First-principles data

Experiment gives unstrained NaBr (Fm-3m) an optical gap of 6.7 eV (lowest absorption peak). Calculations on rock-salt NaBr [Fm-3m] (+3% biaxial strain in the (111) plane) with r²SCAN yield a computed lowest direct band-gap energy E_dir of 4.758 eV.

Experimentally, InTlS2 (monoclinic layered, C2/c) has a smallest direct gap of 2.28 eV (300 K, optical measurements). With GGA-PBEsol, we obtain for TlSe-type InTlS₂ a computed lowest direct band-gap energy E_dir of 0.650 eV.

Calculations on Li6PAs [P-6m2] (+3% biaxial strain in the (10-10) plane) with GW (G₀W₀@PBE) yield a computed lowest direct band-gap energy E_dir of 2.417 eV.

As measured, unstrained ZnS (F-43m) has a band gap of 3.7 eV (295 K, optical transmission). With HSE, we obtain for cubic ZnS (+3% biaxial strain parallel to (001), zero out-of-plane strain) a computed lowest direct band-gap energy E_dir of 3.142 eV.

Measurements on unstrained TaKO3 (Pm-3m) find a smallest direct gap of 4.35 eV (single crystal, spectroscopic ellipsometry). Calculations on TaKO₃ [No. 221] (biaxial ε∥ = -1.2%, (001) plane) with PBE0@PBE yield a computed lowest direct band-gap energy E_dir of 5.226 eV.

With GGA-PBEsol, we obtain for O3-NaCoO2 [R-3m] (at 7.5 GPa) a computed lowest direct band-gap energy E_dir of 0.990 eV.

Experimentally, GaAl2N3 (alloy, P63mc) has a band gap of 4.87 eV (film, optical transmittance and reflectance). Calculations on GaAl2N3 [P3m1] with r²SCAN yield a computed lowest direct band-gap energy E_dir of 3.526 eV.

In experiments on CeO2 (Fm-3m), the smallest direct gap is 3.27 eV (cubic fluorite, powder, UV-vis absorption). With optB88-vdW, we obtain for ceria (CeO2) [Fm-3m] a computed lowest direct band-gap energy E_dir of 1.742 eV.

Calculations on Y3Sc2AlN6 [Cm] (+1.6% biaxial strain in the (100) plane) with rSCAN yield a computed lowest direct band-gap energy E_dir of 0.973 eV.

In experiments on bulk SiC (3C, F-43m), the smallest direct gap is 5.8 eV (X5v-X1c critical point transition, assigned with band calculation, reflectivity). With HSE06@PBE, we obtain for 2H-SiC(101̄0) surface [No. 186] (10.7 Å thick hydrogen-passivated film) a computed lowest direct band-gap energy E_dir of 4.021 eV.

With PBE0, we obtain for ordered Ge₀.₇₅Si₀.₂₅ [No. 115] (biaxial ε∥ = +3%, (001) plane) a computed lowest direct band-gap energy E_dir of 1.351 eV.

Calculations on the (11-20) surface of GaAlAsSb [P3m1] (4.2 Å film) with GGA-PBEsol yield a computed lowest direct band-gap energy E_dir of 1.580 eV.

Calculations on Al₃In₂Sc₂N₇ [No. 160] (biaxial ε∥ = -3%, (0001) plane) with GGA-PBEsol yield a computed lowest direct band-gap energy E_dir of 1.235 eV.

Calculations on GeSi7 [P-4m2] with PBE0@PBE yield a computed lowest direct band-gap energy E_dir of 1.818 eV.

Experimentally, unstrained LiBaF3 (Pm-3m) has an optical gap of 10.08 eV (single crystal, VUV absorption edge). With GGA-PBEsol, we obtain for LiBaF3 [Pm-3m] (+2% uniaxial strain along [001]) a computed lowest direct band-gap energy E_dir of 6.464 eV.

Calculations on a (10-10) film of ZnSe (about 14 Å thick, with S for the outermost Se) with HSE06@PBE yield a computed lowest direct band-gap energy E_dir of 2.769 eV.

When unstrained AlAs (F-43m) is measured, the smallest direct gap is 3.1 eV. With PW91, we obtain for AlAs (ε_[001] = +0.8%, uniaxial) a computed lowest direct band-gap energy E_dir of 1.902 eV.

With r²SCAN, we obtain for ordered Sc₀.₅In₀.₅N [No. 160] (biaxial ε∥ = -0.8%, (0001) plane) a computed lowest direct band-gap energy E_dir of 1.756 eV.

In the lab, Al0.5In0.5P (alloy, F-43m) shows a smallest direct gap of 2.69 eV (film, 5 K). With B3LYP, we obtain for InAlP2 [P3m1] (-4.5% biaxial strain in the (0001) plane) a computed lowest direct band-gap energy E_dir of 2.532 eV.

Calculations on ordered Sc₀.₂₅Ga₀.₂₅Al₀.₅N [No. 111] (+3.6% biaxial strain parallel to (001), zero out-of-plane strain) with HSE yield a computed lowest direct band-gap energy E_dir of 4.114 eV.

As measured, bulk GaS (P63/mmc) has a smallest direct gap of 2.83 eV (single crystal, 298 K, E0 reflection peak at zone centre, possibly excitonic, same for both polarizations). Calculations on a freestanding sheet of 2H-GaS (layer number N = 1) with PBE+D3(BJ) yield a computed lowest direct band-gap energy E_dir of 2.756 eV.

In the lab, bulk HfO2 (monoclinic, P21/c) shows a smallest direct gap of 5.61 eV (powder, 300 K, diffuse reflectance). Calculations on the (010) surface of monoclinic HfO2 [P21/c] (10.3 Å film) with GGA-PBE yield a computed lowest direct band-gap energy E_dir of 1.880 eV.

Calculations on RbO₃Br [No. 160] with HSE06@PBE yield a computed lowest direct band-gap energy E_dir of 5.258 eV.

In experiments on PbI2 (P63mc), the band gap is 2.44 eV (nanostructure, 27 nm, band-edge photoluminescence peak wavelength). With LDA, we obtain for 4H-PbI₂ a computed lowest direct band-gap energy E_dir of 2.085 eV.

In experiments on BaO (NaCl type, Fm-3m) at ambient pressure, the smallest direct gap is 3.98 eV (single crystal, 2 K, direct gap at X point). Calculations on rock-salt BaO (pressurized to 6 GPa) with HSE06@PBE yield a computed lowest direct band-gap energy E_dir of 3.050 eV.

Measurements on CdSe (F-43m) find a band gap of 1.7 eV (sphalerite, 300 K, direct). With GW (G₀W₀@PBE), we obtain for cubic CdSe [No. 216] a computed lowest direct band-gap energy E_dir of 1.265 eV.

With LDA, we obtain for ordered SnS₀.₅Se₀.₅ [No. 31] (pressurized to 2 GPa) a computed lowest direct band-gap energy E_dir of 0.696 eV.

Calculations on Sc₂GaLaO₆ [No. 146] (biaxial ε∥ = -3.6%, (101̄0) plane) with r²SCAN0 yield a computed lowest direct band-gap energy E_dir of 7.172 eV.

With GW (G₀W₀@PBE), we obtain for rhombohedral KO₃Nb [No. 160] a computed lowest direct band-gap energy E_dir of 4.371 eV.

Calculations on AuCsBr₂Cl [No. 8] (strained +3.38% in shear between [100] and [010]) with HSEsol (remark: doubtful: the step to a band edge, which was taken from another method's bands, may not hold here) yield a computed lowest direct band-gap energy E_dir of 0.657 eV.

Calculations on BPSe4 [I-4] with HSE06@PBE yield a computed lowest direct band-gap energy E_dir of 2.376 eV.

With GGA-PBE, we obtain for a freestanding sheet of AlN a computed lowest direct band-gap energy E_dir of 4.109 eV.